DFT results

At the r2SCAN+rVV10 level, Li2VO2N (C2221) shows an atomic volume of 10.6 A^3/atom.
At the PET-MAD-S 1.6+D3(BJ) (machine-learned potential) level, LiAsH6 (R-3) shows an atomic volume of 8.8 A^3/atom.
According to PET-OMat-S (machine-learned potential), tetragonal HfZrC2 (P4/mmm, no. 123) has an atomic volume of 12.8 A^3/atom.
At the r2SCAN+rVV10 level, triclinic BiCd2I7 (P-1, no. 2) shows an atomic volume of 42.1 A^3/atom.
At the DFT-r2SCAN level, triclinic Sm3(BO3)S3 (P-1, no. 2) shows an atomic volume of 17.4 A^3/atom.
According to DFT-r2SCAN, GaAl2 (R-3m) has an atomic volume of 16.6 A^3/atom.
According to r2SCAN+rVV10, tetragonal ScCu2Si2 (I4/mmm, no. 139) has an atomic volume of 14.4 A^3/atom.
According to DFT-r2SCAN, tetragonal Na2MgGeS4 (I-42m, no. 121) has an atomic volume of 20.7 A^3/atom.
At the r2SCAN+rVV10 level, orthorhombic Rb2Ga12Se13 (Amm2, no. 38) shows an atomic volume of 26.4 A^3/atom.
According to DFT-HSE06, K3Cu3As2 (R-3m) has an atomic volume of 25.3 A^3/atom.
According to r2SCAN+rVV10, triclinic NaTlB2S6 (P1, no. 1) has an atomic volume of 20.9 A^3/atom.
At the vdW-DF-cx level, 3C-SiC shows an atomic volume of 10.4 A^3/atom. Measurements on it find a volume of 10.35 Å³/atom (diffraction).